HSE12s run on Sn₃Zn₄GeN₈ (P1, #1), at p = 15 GPa finished: lowest optical phonon at the zone centre (negative if imaginary) = 105.4 cm⁻¹
r2SCAN+rVV10 run on scandium monoselenide (Cmcm, #63) finished: formation energy = -1.73 eV per atom
Boltzmann equation in r2SCAN+U run on CoCr(BO3)2 (P2/c) (remark: without scattering by spins) finished: ratio of the best direction's lattice thermal conductivity to the worst's at 300 K by the Boltzmann equation in r2SCAN+U = 1.23, lattice thermal conductivity in its worst direction at 300 K by the Boltzmann equation in r2SCAN+U = 33.50 W/(m K), mean lattice thermal conductivity in r2SCAN+U at 300 K = 38.2 W/(m K)
HSE06 run on Rh₅Lu₂B₄ (Fmmm, #69) finished: density of states within about 0.4 eV of the Fermi level = 0.231 states/eV per atom
r2SCAN+rVV10 run on potassium chloride (100) deposited on barium peroxide (001) finished: work of separation = 0.294 J/m², shortest distance across = 2.90 Å, interface dipole = 0.0456 eV
r2SCAN run on BaPdAgSn2 (P4/nmm) finished: electrons per atom (filled shells, Ba 5p) = 6.0, band centre from the Fermi level (filled shells, Ba 5p) = -13.44 eV, electrons per atom (filled shells, Pd 4d) = 9.4, band centre from the Fermi level (filled shells, Pd 4d) = -3.19 eV, electrons per atom (filled shells, Ag 4d) = 9.8, band centre from the Fermi level (filled shells, Ag 4d) = -4.85 eV
r2SCAN run on CrAg₂O₂ (P3̄m1, #164), parallel spin configuration finished: volume = 13.1 Å³ per atom
r2SCAN+rVV10 with HSE06 band edges run on GaLaTe₂ (P2₁/m, #11), tellurium-site vacancy, 2e (0.72, 0.25, 0.93) finished: zero phonon line (electron capture at charge +1) = 0.80 eV, relaxation energy (electron capture at charge +1) = 0.34 eV, mean phonon energy (electron capture at charge +1) = 8 meV, lower bound on the Huang Rhys factor (electron capture at charge +1) = 43.5, classical barrier to nonradiative capture (electron capture at charge +1) = 0.15 eV, emission peak if radiative (electron capture at charge +1) = 0.45 eV
r2SCAN + spin-orbit coupling run on BiCa₃Sb (Pmmn, #59), holes (remark: The undoped crystal's own electrons and holes change the coefficient by 10 μV/K or more up to 10¹⁸ per cm³ at 600 K and up to 10¹⁹ at 900 K, and the second set's often at heavier doping and lower temperature too. Those values hang on the gap, and on giving electrons and holes the same relaxation time. r2SCAN usually makes a gap too narrow) finished: highest power factor over relaxation time (300 K) = 3.3 ×10¹⁰ W/(m K² s), highest power factor over relaxation time (600 K) = 8.0 ×10¹⁰ W/(m K² s), highest power factor over relaxation time (900 K) = 12 ×10¹⁰ W/(m K² s)
LDA run on triclinic CaGe₂O₅, silver replacing germanium (site 3 of 3), 1 of 8 replaced (remark: doubtful: it includes the strain energy of another functional's geometry) finished: substitution energy = 8.03 eV
PBEsol run on hexagonal lithium iodate finished: volume = 12.9 Å³ per atom; vs experiment: volume = 13.44 Å³/atom (diffraction)
r2SCAN+rVV10 run on Ba6SbAs2P (P21/c) finished: electron density of states mass = 0.28 m_e, effective density of conduction states at 300 K = 3.7e+18 per cm³, distance to the next conduction band = 0.52 eV, hole mass = 2.7 m_e, hole density of states mass = 2.5 m_e, effective density of valence states at 300 K = 1e+20 per cm³
r2SCAN run on lithium borocarbide (P6₃/mmc, #194) finished: rms displacement along one axis at 0 K (Li) = 0.081 Å, rms displacement along one axis at 0 K (B) = 0.049 Å, rms displacement along one axis at 0 K (C) = 0.051 Å
r2SCAN run on AlZnON (Pmc2₁, #26) finished: nearest neighbours (Al–N) = 1.84 Å, nearest neighbours (Al–O) = 1.87 Å, nearest neighbours (Zn–N) = 1.94 Å
r2SCAN run on CrZn₂N₃ (Cmc2₁, #36), calculated at 300 K finished: median free path (heat carriers) = 220 nm, median speed (heat carriers) = 3.2 km/s, median lifetime (heat carriers) = 56 ps
DD-RSH-CAM run on BeZn₃Se₄ (P4̄3m, #215), hydrogen in an interstitial position finished: transition level above valence band (+1/-1) = 1.92 eV, transition level below conduction band (+1/-1) = 1.68 eV